Simulation summary

| compound | symmetry | case | functional | result | measured |
|---|---|---|---|---|---|
| BaMg$_{6}$Sn$_{4}$ | P$\bar{6}$m2, #187 | - | DFT (r2SCAN) | states at the Fermi level 0.23 per eV per atom | - |
| (100) AgInGa$_{4}$Te$_{8}$ surface | C2, #5 | top layer Te (out of GaTe$_{2}$), then GaTe (out of GaTe$_{2}$) and Te | r2SCAN+rVV10 | outer atoms move out from slab middle (Te) 0.05 Å | - |
| MgSn$_{2}$Te$_{3}$ | P$\bar{3}$m1, #164 | - | hybrid DFT (HSE06) | calculated least direct gap 0.58 eV | - |
| ordoñezite (ZnSb$_{2}$O$_{6}$) | - | at the r2SCAN geometry | evGW0 | calculated least direct gap 3.55 eV | band gap 3.35 eV (powder, UV-vis diffuse reflectance) |
| Sc$_{4}$ZnSnO | Cmcm, #63 | - | DFT (r2SCAN) | electrons per atom (filled shells, Sn 5p) 3.5; band centre from the Fermi level (filled shells, Sn 5p) -2.52 eV; electrons per atom (filled shells, O 2p) 4.9; band centre from the Fermi level (filled shells, O 2p) -6.82 eV | - |
| WO$_{3}$($\bar{1}$01) (monoclinic tungsten trioxide structure) with a Mo(110) overlayer | - | - | r2SCAN+rVV10 with HSE06 band edges | electron barrier 0.00 eV | - |
| Sn$_{5}$(BF$_{4}$)F$_{9}$ | P2$_{1}$/c, #14 | Be-on-B substitution | r2SCAN+rVV10 with HSE06 band edges | transition level above valence band (0/-1) 1.72 eV; transition level below conduction band (0/-1) 3.21 eV | - |
| BaTe3 | P-421m | - | r2SCAN+rVV10 | percent change of axes for 1 percent of volume (a) 0.30; percent change of axes for 1 percent of volume (c) 0.40 | - |